Computed values

compound, space group, system, functional, remark, result, observed
orthorhombic CoNiFe₆, "Cmmm, no. 65", -, r2SCAN+rVV10, -, density of states within about 0.2 eV of the Fermi level 0.599 states/eV per atom; spin polarisation near the Fermi level -55.89 %; largest spin moment on one atom 2.855 μB, -
orthorhombic Ba₂Ti₂O₅, "Pmmm, no. 47", -, mBEEF, -, density of states within about 0.2 eV of the Fermi level 0.283 states/eV per atom; largest spin moment on one atom 0.314 μB, -
LiGe2, R-3m, "+3% uniaxial strain along [0001], other dimensions held", DFT-PBEsol, -, "density of states within about 0.2 eV of the Fermi level 0.351 states/eV per atom; mean Fermi velocity 7.387 10⁵ m/s; energy relative to the unstrained cell 2.422 meV/atom; uniaxial stress, positive in tension 1.373 GPa", -
tetragonal Ta₅W₄Pd(101), "P4/mmm, no. 123", film thickness 12.7 Å, DFT-PBEsol, -, density of states within about 0.2 eV of the Fermi level 0.805 states/eV per atom, -
BeCdGe2Bi4, I-4, on the lattice of BeCdSn2Bi4, SG4, -, density of states within about 0.2 eV of the Fermi level 0.173 states/eV per atom, -
phi-AgIn2, I4/mcm, -, vdW-DF-cx, -, density of states within about 0.2 eV of the Fermi level 0.396 states/eV per atom, -
tetragonal ScInBiO₂, "I4mm, no. 107", "biaxial ε∥ = -1.2%, (001) plane", rMS-RPBEl, -, "density of states within about 0.2 eV of the Fermi level 0.212 states/eV per atom; energy relative to the unstrained cell 3.488 meV/atom; mean in-plane stress, positive in tension -2.244 GPa", -
rhombohedral LaAgO₃, "R-3c, no. 167", -, hybrid DFT (HSE06), -, density of states within about 0.2 eV of the Fermi level 0.124 states/eV per atom, -
CaSc3, P-6m2, -, hybrid DFT (HSE06), -, density of states within about 0.2 eV of the Fermi level 1.026 states/eV per atom; mean Fermi velocity 1.976 10⁵ m/s, -
trigonal SrLaPt₂P₂, "P-3m1, no. 164", "biaxial ε∥ = +1%, (0001) plane", rev-vdW-DF2, -, density of states within about 0.2 eV of the Fermi level 0.222 states/eV per atom, -
La3ScZn4, P4/mmm, "(110) surface, 7.4 Å film", HSE03, doubtful, density of states within about 0.2 eV of the Fermi level 0.841 states/eV per atom, -
tetragonal K₂NaZnF₆, "I4/m, no. 87", -, DFT-PBEsol, "doubtful: the average over energy may be far from the value at the Fermi level itself, and can even change the other way", density of states within about 0.2 eV of the Fermi level 0.862 states/eV per atom, -
2H-tantalum(IV) sulfide, "P6₃/mmc, no. 194", "biaxial ε∥ = +1.5%, (0001) plane", HSEsol, -, density of states within about 0.2 eV of the Fermi level 0.658 states/eV per atom, -
MoPtGa, Cmmm, -, OFR2, -, density of states within about 0.2 eV of the Fermi level 0.564 states/eV per atom, -
Fe3N, P6322, -, DFT (LDA), -, density of states within about 0.2 eV of the Fermi level 1.022 states/eV per atom; spin polarisation near the Fermi level -27.13 %; largest spin moment on one atom 1.625 μB, "ordered moment 2.2 μB (powder, for Fe, 4.2 K, time-of-flight neutron diffraction)"
tetragonal Zr₂RuGe₂, "P4/mbm, no. 127", +1% uniaxial deformation along [110], MGGAC, -, density of states within about 0.2 eV of the Fermi level 0.316 states/eV per atom, -